Computed values

Measurements on unstrained Ag3AsO4 (P-43n) find a band gap of 1.55 eV (powder, diffuse reflectance). According to CAM-B3LYP, silver(I) arsenate (R3c) (+0.5% uniaxial strain along [11-20]) has a calculated Eg^dir of 4.635 eV. At the r²SCAN level, AgZn₃Al₄ (C2/m) shows an interband contribution to ε2 at 3 eV of 9.0 and an interband contribution to ε2 at 5 eV of 1.7. At the GGA-PBEsol level, NaLiSn₂Br₆ (R3) (on the lattice of NaLiSn2Cl6) shows a mean nearest-neighbor separation of 2.656 Å and an average of the 4 shortest interatomic distances from the Br site of 2.790 Å. According to r²SCAN, Na₃FeS₃ (P2₁/c) (at 300 K) has a single-grain lattice thermal conductivity κl (a axis, 100 nm grain) of 0.78 W/(m K), a single-grain lattice thermal conductivity κl (b axis, 100 nm grain) of 0.80 W/(m K) and a lattice thermal conductivity along the c axis within a single 100 nm grain of 0.76 W/(m K). At the B1WC level, CrMn₂Cl₆ (C2/m) shows a calculated bandgap energy of 2.43 eV. At the r²SCAN level, MgAg2Zn (Imm2) shows an average Bader charge of Mg of 1.57 e, an average Bader charge of Ag of -0.73 e and an average Bader charge of Zn of -0.11 e. According to r²SCAN, a (112)-oriented surface of Zn₂SnS₄ (I-4) has a surface energy σ of 0.56 J/m². According to r²SCAN+U, Sr₂MnCrO₆ (P4/mmm) has a heat of formation of -2.57 eV/atom. At the r²SCAN-L level, Ba₂Ca₂As₂O (I4/mmm) shows an effective mass of electrons of 0.24 m0. According to r²SCAN, FeNb5O14 (C2/m) has a modulus of rigidity of 51 GPa and an E of 137 GPa. At the r²SCAN + SOC level, holes in wurtzite-stannite Cu2HgGeS4 (Pmn21) (remark: The undoped crystal's own electrons and holes change the coefficient by 10 μV/K or more up to 10¹⁹ per cm³ at 600 K and up to 10²⁰ at 900 K, and the second set's often at heavier doping and lower temperature too. Those values, of which some even have their sign reversed, hang on the gap, and on giving electrons and holes the same relaxation time. r2SCAN usually makes a gap too narrow. HSE06 gives these bands a gap of 1.18 eV) shows a maximum PF/τ at 300 K with a Seebeck coefficient of at least 100 μV/K in magnitude of 9.9 ×10¹⁰ W/(m K² s). At the r²SCAN+U+rVV10 level, Mg2CrI6 (C2/m) shows a valence band DOS mass of 2.5 m0, a 300 K effective density of valence-band states NV of 1e+20 per cm³ and an energy offset ΔE to the next same-spin valence band of 0.75 eV. According to r²SCAN with HSE06 band edges, a Li-on-Mg substitution in copper magnesium tin sulfide (I-42m) (in the growth that favours it most) has a defect formation energy E^f for a mid-gap Fermi level of 0.17 eV. At the HSE level, WMo₂Te₂Se₄ (P3m1) shows a calculated bandgap energy of 0.88 eV. According to r²SCAN+rVV10, Cu3HgI3 (C2/m) has a magnetization M of 0.00 μ_B/atom. According to r²SCAN, YMn2AsN (Cmcm) has a heat of formation of -0.98 eV/atom. At the r²SCAN + SOC level, holes in Sr2TaO3N (Cmcm) shows a thermoelectric power (TEP) at 300 K with doping of 1e+18 per cubic centimetre of 531 μV/K, a thermoelectric power (TEP) at 300 K with doping of 1e+19 per cubic centimetre of 333 μV/K, a thermoelectric power (TEP) at 300 K with doping of 1e+20 per cubic centimetre of 138 μV/K and a thermoelectric power (TEP) at 300 K with doping of 1e+21 per cubic centimetre of 20 μV/K. According to r²SCAN, BaMo₂Te₄ (P-1) has a ρ of 6.77 g/cm3 and a cohesive energy of the solid of 3.84 eV/atom. At the PET-OMat-S (machine-learned potential) level, MgZrIrIn (F-43m) (remark: without LO-TO splitting) shows an ω_max(Γ) of 280 cm^-1. According to r²SCAN+rVV10 with HSE06 band edges, a Li-on-Mg substitution in SrMg₂As₂ (P-3m1) (in the growth that favours it most) has a defect formation energy of the 0 charge state for EF at the valence band edge of 0.88 eV and a defect formation energy of the -1 charge state for EF at the valence band edge of 0.93 eV. At the r²SCAN level, HfMnNiAl₅ (I4mm) shows a nearest-neighbour Ni–Al distance of 2.48 Å, a nearest-neighbour Mn–Al distance of 2.51 Å and a nearest-neighbour Hf–Al distance of 2.82 Å. According to r²SCAN, BaYBO₄ (P2₁/m) has an average Bader charge of Ba of 1.61 e, an average Bader charge of Y of 2.21 e, an average Bader charge of B of 2.39 e and an average Bader charge of O of -1.55 e. At the r²SCAN level, Ca₂PtAu₃Al₄ (P-4m2) shows a real part of the dielectric function at 633 nm of -12 and an ε2 at 633 nm of 12. At the the study of doping limits (r²SCAN, against HSE06's band edges) level, Ag4CdGe2S7 (Cc) shows an n-type Fermi-level limit below EC of 0.69 eV and a p-type Fermi-level pinning energy above the valence-band maximum of 0.43 eV. At the HSE level, CaCo₂AsP (I4mm) (remark: doubtful) shows a heat of formation of -0.64 eV/atom. According to HSE06 + SOC, conduction-band electrons in Ba₃Te₄O₁₁ (P-1) has a thermoelectric power (TEP) at 600 K with doping of 1e+18 per cubic centimetre of -668 μV/K, a thermoelectric power (TEP) at 600 K with doping of 1e+19 per cubic centimetre of -469 μV/K, a thermoelectric power (TEP) at 600 K with doping of 1e+20 per cubic centimetre of -271 μV/K and a thermoelectric power (TEP) at 600 K with doping of 1e+21 per cubic centimetre of -65 μV/K. According to r²SCAN, a B-on-C substitution (site 4 of 5) in W₂Mo₂CrC₅ (Amm2) (1 in 25) has an a-axis lattice constant of 2.798 Å, a cell length b of 2.882 Å, a c-axis lattice parameter of 24.86 Å, a mean distance between the dopant and its 6 nearest neighbours of 2.204 Å and a relative change in volume per atom of 0.371 %. At the HSE level, YZn₃N₃ (P6₃/mmc) shows a calculated bandgap energy of 1.85 eV. According to r²SCAN, Pt₄ZnSi₃ (Pmn2₁) has a resistivity ρ at 300 K of 46.5 micro-ohm cm. At the r²SCAN level, Ag2Ga6Al (P-6m2) shows a lightness (L*) of 97, a colour parameter a* of -1, a CIELAB yellow-blue coordinate b* of -1 and a CIELAB chroma C* of 1. At the BEEF-vdW level, CaMg₆Lu (P-6m2) shows a C33 of 78.65 GPa, a C44 of 19.61 GPa, a Poisson's ratio (Voigt–Reuss–Hill average) of 0.334, a speed of sound (longitudinal, polycrystalline) of 4.246 km/s, a transverse sound velocity vt of the polycrystalline aggregate of 2.121 km/s and a Debye temperature from elastic constants of 240.4 K. According to PET-OMat-S (machine-learned potential), TaRhNi₂ (P4/mmm) has a bulk modulus of 224 GPa.